* Au2Mg5Sr [Immm], (103) facet: RPBE RPBE-calculated hydrogen adsorption energy ΔE_H* -0.194 eV, CO adsorption energy (RPBE) -0.27 eV, H adsorption energy minus CO adsorption energy (RPBE) 0.08 eV
* CuGeNd3S7 [P6_3]: r2SCAN meta-GGA largest longitudinal component of the piezoelectric stress tensor in any direction 1.01 C/m², piezoelectric coefficient d33 maximized over crystal orientation 19.7 pC/N, highest shear-mode piezoelectric charge coefficient 23.0 pC/N, magnitude of dh 2.4 pC/N, max. longitudinal piezo voltage constant g 112 mV m/N, highest thickness coupling coefficient k_t² 6.7 %
* BiCoZr [F-43m], zirconium-site vacancy, at the defect's most favorable μ limit: r2SCAN with HSE06 band edges (remark: further charges may be stable) formation energy (charge 0, Fermi level at VBM) 1.96 eV, formation energy (charge -1, Fermi level at VBM) 2.54 eV, formation energy (charge -2, Fermi level at VBM) 3.56 eV, formation energy (charge -3, Fermi level at VBM) 4.56 eV, formation energy (charge -4, Fermi level at VBM) 5.70 eV
* isoferroplatinum (FePt3), under an applied pressure of 10 GPa: r2SCAN meta-GGA (remark: not the ground state) average volume per atom 14 Å3/atom [experiment: FePt3 (Pm-3m) at ambient pressure: volume = 14.42 Å³/atom (diffraction)]
* Ir6InAl [P4/mmm]: r2SCAN meta-GGA lattice constant a 3.895 Å, lattice parameter c 7.782 Å
* AlCoNiRu [P4/mmm], 2:2 superlattice: r2SCAN meta-GGA electronic density of states near the Fermi level (within about 0.4 eV) 0.780 states/eV per atom, spin polarization near EF -13.96 %, maximum site-projected spin moment 1.397 Bohr magnetons
* Al: DFT (PBEsol) second-order elastic constant C44 38.53 GPa, Poisson's ratio (Voigt–Reuss–Hill average) 0.318, polycrystalline longitudinal elastic wave velocity vl 6.832 km/s, polycrystalline transverse sound velocity 3.528 km/s, θD from the mean sound velocity 464.4 K [experiment: C44 = 28 GPa (single crystal, 300 K), Poisson's ratio = 0.33 (cast), longitudinal speed of sound = 6.32 km/s (at 5 MHz), transverse speed of sound = 3.1 km/s (273 K), Debye temperature = 375 K]
* ZnReO3F3 [Pmn21], (010) surface: HSE06, as a correction to r2SCAN+rVV10 surface ionization energy I from DFT-HSE06 9.87 eV, E_vac − E_CBM (HSE06, most stable face) 5.05 eV
* AlGaIn4P6 [Cm], in the In4GaAlAs6 lattice: DFT (PBEsol) electron effective mass 0.03 m_e
* Ni3SiY2 [P6_3/mmc]: r2SCAN meta-GGA average volume per atom 15 Å3/atom
* H3NNaO3P [P6_3]: r2SCAN meta-GGA Kurtz–Perry effective second-harmonic generation coefficient dKP 0.56 pm/V, maximum SHG coefficient d for parallel pump and harmonic polarizations 0.70 pm/V, nonlinear optical Miller delta δM 0.198 pm/V
* AgGd3S7Sn [P6_3]: r2SCAN meta-GGA electric field gradient Vzz at Ag 12.5 ×10²¹ V/m², EFG asymmetry parameter η at the Ag site 0.00, electric field gradient Vzz at Gd -9.17 ×10²¹ V/m², EFG asymmetry parameter η at the Gd site 0.22, unsigned quadrupole coupling constant (QCC) of Gd 282 MHz, highest ν_NQR(Gd) 142 MHz
* Ti3CoIr2Al6 [Cmmm], at 20 GPa: r2SCAN meta-GGA first-shell Ir bond distance (max.) 2.825 Å, relative volume change -9.905 %
* HfPt2Sn [Cmcm]: r2SCAN meta-GGA Fermi-level DOS projected onto Pt 5d orbitals (per eV per Pt atom) 0.22, Fermi-level DOS projected onto Hf 5d orbitals (per eV per Hf atom) 0.55, Fermi-level DOS projected onto Sn 5s orbitals (per eV per Sn atom) 0.063, Fermi-level DOS projected onto Sn 5p orbitals (per eV per Sn atom) 0.33
* CrMn2Ni [Fm-3m], +2.4% biaxial strain parallel to (001): MEAM (force field) strain energy 4.010 meV atom⁻¹, ⟨σ∥⟩ (tension positive) 2.737 GPa
* AgCrTiS4 [P21/m]: r2SCAN meta-GGA max. atomic-sphere spin moment ms 2.61 Bohr magnetons
* Pt3Sc2Sr [P4/mmm]: r2SCAN meta-GGA volumetric mass density 10.65 g/cm³, cohesive energy 5.64 eV atom⁻¹, N(EF) 0.53 per eV per atom
* Hf2Co [I4/mcm]: MACE-MPA-0 (machine-learned potential) formation energy per atom -0.3 eV atom⁻¹
* BiBr6CsPb [P312]: DFT (PBEsol) relative permittivity εr (electronic contribution, averaged over directions) 3.594, zero-frequency electronic refractive index (directional average) 1.896, birefringence n∥ − n⊥ relative to the optic axis -0.220
* IrGe2 [Pnnm]: PET-OMat-S (machine-learned potential) frequency of the lowest Γ-point optical mode (negative values denote imaginary frequencies) 60.73 1/cm
* Ag2HgSe2SiTe2 [C2]: r2SCAN with spin–orbit coupling (remark: The undoped crystal's own electrons and holes change the coefficient by 10 μV/K or more up to 10¹⁸ per cm³ at 600 K and up to 10¹⁹ at 900 K, and the second set's often at heavier doping and lower temperature too. Those values, of which some even have their sign reversed, hang on the gap, and on giving electrons and holes the same relaxation time. r2SCAN usually makes a gap too narrow. HSE06 gives these bands a gap of 0.88 eV) undoped electrical conductivity over relaxation time along the third principal axis at 300 K 5.8e-05 ×10¹⁸ per Ω m s, undoped electrical conductivity over relaxation time along the third principal axis at 600 K 0.025 ×10¹⁸ per Ω m s, undoped electrical conductivity over relaxation time along the third principal axis at 900 K 0.24 ×10¹⁸ per Ω m s
* RuAl2(001) [Fddd] covered by tellurium dioxide (100) [P4_12_12]: r2SCAN+rVV10 separation work 1.11 J m-2, shortest nearest-neighbour distance across the interface 1.92 Å, interfacial dipole shift -1.07 eV
* Bi2O3 [P-42_1c]: r2SCAN shifted to the HSE06 gap RI (long-wavelength limit) 2.35, high-frequency dielectric constant ε∞ 5.50, real part of the complex refractive index at 589 nm 2.47, long-wavelength birefringence 0.032, optical birefringence at 589 nm 0.038, direct-transition absorption onset at α = 1 × 10⁴ cm⁻¹ 2.87 eV [experiment: Bi2O3 (monoclinic, P21/c): refractive index = 2.45 (at 589 nm, only one index listed)]
* AgNaSe2Tl2 [Ibam]: r2SCAN+rVV10 electric field gradient Vzz at Na -0.34 ×10²¹ V/m², EFG asymmetry parameter η at the Na site 0.42, unsigned quadrupole coupling constant (QCC) of Na 0.844 MHz, highest ν_NQR(Na) 0.434 MHz, electric field gradient Vzz at Tl -6.07 ×10²¹ V/m², EFG asymmetry parameter η at the Tl site 0.51
* InSb3STe3Se2 [Cm]: r2SCAN+D3(BJ)-ATM calculated band-gap energy 0.7 eV
* TbDy(PO4)2 [I-4m2]: r2SCAN meta-GGA (remark: 4f levels left out) calculated band-gap energy 6.7 eV
* NbO7Pb2Ta [Amm2]: SevenNet-l3i5 (machine-learned potential) frequency of the lowest Γ-point optical mode (negative values denote imaginary frequencies) -118.4 1/cm
* AgF11V2 [I4/mcm]: r2SCAN meta-GGA hole effective mass in the ab plane 19 m_e, hole effective mass along c 12 m_e
* InAlP2 [P3m1], -2.25% uniaxial strain along [0001]: r2SCAN meta-GGA strain energy 5.503 meV atom⁻¹, σ (uniaxial, tension positive) -3.382 GPa
* antiperovskite HLi3Te: PET-OMat-S (machine-learned potential) average volume per atom 15 Å3/atom
* CdCoNa2O4 [I-4]: r2SCAN+U mn* parallel to the (001) plane 15 m_e, effective electron mass in the c direction 18 m_e
* BaIrO3 [C2/c]: r2SCAN meta-GGA formation energy per atom -1.8 eV atom⁻¹